Computed values

According to rev-vdW-DF2, As$_{2}$Te$_{2}$Se (space group R$\bar{3}$m) has a crystallographic density D$_{x}$ of 6.03 g/cm3 and an E$_{compound}$ − E$_{competing}$ phases of -15 meV atom⁻¹. At the HSE06+D3(BJ) level, C$_{5}$H$_{5}$NO$_{3}$S (space group P2$_{1}$/c) (at 6 GPa) shows an electron effective mass m* of 1.49 m_0. At the r²SCAN level, hexagonal SnMn$_{3}$ shows a crystallographic density D$_{x}$ of 7.13 g/cm3, an E$_{compound}$ − E$_{competing}$ phases of 17 meV atom⁻¹, a cohesive energy (E$_{coh}$) of 3.28 eV per atom and an electronic DOS g(E$_{F}$) of 0.73 per eV per atom. At the PET-MAD-S 1.6 (machine-learned potential) level, Zn$_{2}$BeS$_{2}$Se (space group P3m1) shows a stiffness matrix element C44 of 35.00 GPa, a Voigt-Reuss-Hill Poisson ratio ν$_{VRH}$ of 0.280, an aggregate compressional wave velocity V$_{P}$ of 5.506 km/s, a transverse elastic wave velocity in the polycrystal of 3.042 km/s and a Debye temperature Θ$_{D}$ from the average sound velocity of 379.1 K. At the PET-OMat-S (machine-learned potential) level, AlNiCu2 (space group Pmm2) shows a lowest optical phonon frequency at Γ (imaginary shown as negative) of 149.1 1/cm. At the SevenNet-l3i5 (machine-learned potential) level, NiTi$_{6}$As$_{2}$ (space group P$\bar{6}$2m) shows a cell volume per atom of 16 A^3/atom. At the rVV10 level, C$_{10}$H$_{6}$S$_{2}$ (space group P$\bar{1}$) shows a lowest optical phonon frequency at Γ (imaginary shown as negative) of 35.31 1/cm. At the r2SCAN+rVV10 level, 30.7Al$_{2}$O$_{3}$–43.1SiO$_{2}$–26.1HfO$_{2}$ glass (mol%) (remark: a learned potential made the glass; this method failed its lab check; its conductivities tend to be low) shows a thermal conductivity (Allen-Feldman, 100 K) of 0.375 W m-1 K-1, a thermal conductivity (Allen-Feldman, 150 K) of 0.558 W m-1 K-1, a thermal conductivity (Allen-Feldman, 200 K) of 0.697 W m-1 K-1, a thermal conductivity (Allen-Feldman, 250 K) of 0.801 W m-1 K-1, a thermal conductivity (Allen-Feldman, 400 K) of 0.981 W m-1 K-1 and a thermal conductivity (Allen-Feldman, 500 K) of 1.04 W m-1 K-1. According to r2SCAN+rVV10 with HSE06 band edges, a tin-on-selenium antisite defect in orthorhombic tin monoselenide (space group Pnma) has an unpaired electron number in the q = +2 state of 0.00, an unpaired electron number in the q = +1 state of 1, an unpaired electron number in the q = 0 state of 0.00, an unpaired electron number in the q = -1 state of 1 and an unpaired electron number in the q = -2 state of 0.00. At the r²SCAN level, Ir$_{5}$FeSc$_{2}$B$_{2}$ (space group P4/mbm) shows a volume-specific absorption cross-section σ$_{abs}$/V of a small sphere in H₂O (400–700 nm) of 9.2 μm²/μm³ and a volume-specific absorption cross-section σ$_{abs}$/V of a small sphere in H₂O (700–1350 nm) of 2.7 μm²/μm³. At the r²SCAN level, MoNbZr (space group I4mm) shows a bare Drude plasma energy of 5.13 eV, a smallest principal Drude plasma energy ħω_p of 4.06 eV, a lowest plasmon energy ħω_pl of 10.28 eV, a solar absorptance of an opaque sample of 36 %, a luminous transmittance T$_{lum}$ for a 10 nm thin film of 14 % and a bandwidth of hyperbolic dispersion of 0.00 eV. According to r2SCAN+U, MoGaMnO$_{6}$ (space group P4$_{2}$nm) has a max. phonon frequency of 797 1/cm, an average phonon frequency ⟨ω⟩ of 406 1/cm, a θ$_{D}$ (from mean phonon frequency) of 779 K, a width of the largest phonon bandgap of 9 1/cm, a phonon zero-point energy E$_{ZP}$ of 75.5 meV atom⁻¹ and a constant-volume specific heat (Cv, 298 K) of 0.511 J g⁻¹ K⁻¹. According to r²SCAN, a neutral tungsten-on-titanium antisite defect in Ti$_{2}$WTa$_{3}$C$_{6}$ (space group P$\bar{1}$) (24-atom cell) has a mean density of states in a window of roughly ±0.4 eV centred on E$_{F}$ of 0.298 states/eV per atom. At the r2SCAN+rVV10 level, BiInSeS2 (space group P21/m) shows an electron effective mass m* of 0.32 m_0. At the r2SCAN + SOC level, ZnCdTe$_{2}$ (space group Cm) shows a thermopower S (undoped, best-conducting direction, 600 K) of -627 μV K⁻¹, a thermopower S (undoped, best-conducting direction, 900 K) of -413 μV K⁻¹, a S (undoped, second-best conducting axis, 600 K) of -697 μV K⁻¹, a S (undoped, second-best conducting axis, 900 K) of -450 μV K⁻¹, a thermopower S at 600 K (undoped, direction of third-highest electrical conductivity) of -704 μV K⁻¹ and a thermopower S at 900 K (undoped, direction of third-highest electrical conductivity) of -444 μV K⁻¹. According to r²SCAN, Rh$_{2}$SbAs (space group Pmn2$_{1}$) has an electronic DOS at the Fermi energy of 0.39 per eV per atom. At the r2SCAN with HSE06 band edges level, F on O's site in In2Ti2O7 (space group C2/m) (site 2c at 0 0 0.5, in the growth that favours it most) (remark: further charges may be stable) shows a formation energy for E$_{F}$ in the middle of the band gap of -0.69 eV. At the PBEsol level, PtTiY (space group P$\bar{6}$2m) shows a cell volume per atom of 20 A^3/atom. At the vdW-DF2 level, HfPtGe (space group Pnma) shows a cell volume per atom of 18 A^3/atom. According to HSE06 + SOC, conduction-band electrons in Pt$_{3}$ZnO$_{6}$ (space group Cmmm) has a peak thermoelectric power factor per relaxation time at 300 K for a thermopower magnitude of 100 μV/K or more of 17 ×10¹⁰ W/(m K² s). According to r²SCAN, the (100) AlInSe$_{2}$ surface (space group P$\bar{1}$) (4.9 Å film) has an E$_{vac}$ − E$_{CBM}$ of 3.5 eV. According to r²SCAN, Ga$_{4}$NbTi$_{5}$ (space group P4/mmm) (remark: elastically unstable) has a stiffness matrix element C$_{11}$ of 121 GPa, a stiffness matrix element C$_{12}$ of 153 GPa, a stiffness matrix element C$_{13}$ of 89.5 GPa, a stiffness matrix element C$_{33}$ of 190 GPa, a stiffness matrix element C$_{44}$ of 74.6 GPa and a stiffness matrix element C$_{66}$ of 92.3 GPa. At the HSE06+D3(BJ) level, coronene (C$_{24}$H$_{12}$) (at 2 GPa) shows a calculated electronic band gap of 2.8 eV. Measurements on C24H12 (P21/c) find an optical gap of 2.8 eV (film, 100 nm, electron energy-loss spectroscopy). At the PET-OMAD-S (machine-learned potential) level, CuCs$_{2}$BrCl$_{6}$ (space group I4/mmm) shows a cell volume per atom of 29 A^3/atom. According to r²SCAN, Au$_{3}$Cu$_{4}$Ni (space group I4/mmm) has a K$_{0}$ of 166 GPa. According to r²SCAN, Zn$_{4}$Mg$_{3}$Ca$_{2}$ (space group Cmce) has a ρλ product along the least favorable axis of 19.7 ×10⁻¹⁶ Ω m². According to r²SCAN, Ga$_{3}$Pd$_{7}$ (space group C2/m) has a Pd–Ga nearest-neighbor distance of 2.52 Å. According to r²SCAN, Ir$_{3}$U$_{2}$Si$_{5}$ (space group Ibam) has a U-projected spin moment magnitude from a calculation with spin-orbit coupling of 2.03 μB. According to r²SCAN, Sr2Ag (space group C2/m) has a ρλ product along the least favorable axis of 28.3 ×10⁻¹⁶ Ω m². According to HSE06+D3, AlSeBr (space group R3m) has a cell volume per atom of 26 A^3/atom. According to r2SCAN+U+rVV10, VPbCaCl$_{6}$ (space group P$\bar{3}$1c) has a cell volume per atom of 27 A^3/atom. At the HSE06 level, a vacancy on the hafnium sublattice in Hf$_{3}$O$_{3}$N$_{2}$ (space group Cm) (site 2a at 0.72 0 0.87) shows a (+2/+1) level relative to the valence band maximum of 0.67 eV and a (+2/+1) level's depth below the conduction band minimum of 3.75 eV.